Computed values

DFT-PBEsol run on cubic ordered Ba₀.₅Ca₀.₅ (space group #227) (remark: doubtful: two programs disagree under PBEsol) finished: EPC constant λ = 0.417
DFT-r2SCAN run on W3Ti (space group Fm-3m), on the lattice of W3Mo finished: EPC constant λ = 0.372, 300 K electron mean free path = 9.274 nm
DFT-PBEsol run on orthorhombic Ta₃Mo (space group #63) finished: EPC constant λ = 0.640, 300 K electron mean free path = 4.875 nm
DFT-PBEsol run on cubic YAuAgMg (space group #216) (remark: doubtful: two programs disagree under PBEsol) finished: EPC constant λ = 0.573
DFT-r2SCAN run on NiAl2 (space group Fm-3m) finished: EPC constant λ = 0.329, 300 K electron mean free path = 14.18 nm
DFT-r2SCAN run on orthorhombic Mg₂Cu₃Zn₃ (space group #38) finished: EPC constant λ = 0.234, 300 K electron mean free path = 20.12 nm
DFT-r2SCAN run on body-centered cubic lithium finished: EPC constant λ = 0.444, 300 K electron mean free path = 12.69 nm; vs lab value: Li (phase not stated): electron–phonon coupling constant 0.4 (recommended thermodynamic lambda)
DFT-r2SCAN run on ZrTi3Si2Ge2 (space group Pm) finished: EPC constant λ = 0.171, 300 K electron mean free path = 12.10 nm
DFT-r2SCAN run on cubic IrPd₇ (space group #225) finished: EPC constant λ = 0.351, 300 K electron mean free path = 5.049 nm
DFT-r2SCAN run on Heusler ScAu₂Al (remark: doubtful: two programs disagree under PBEsol) finished: EPC constant λ = 1.440; vs lab value: electron–phonon coupling constant 0.77 (by McMillan's formula, inverted McMillan formula from Tc and the Debye temperature)
DFT-r2SCAN run on orthorhombic LiZr₃ (space group #59) (remark: doubtful) finished: EPC constant λ = 1.231, 300 K electron mean free path = 1.188 nm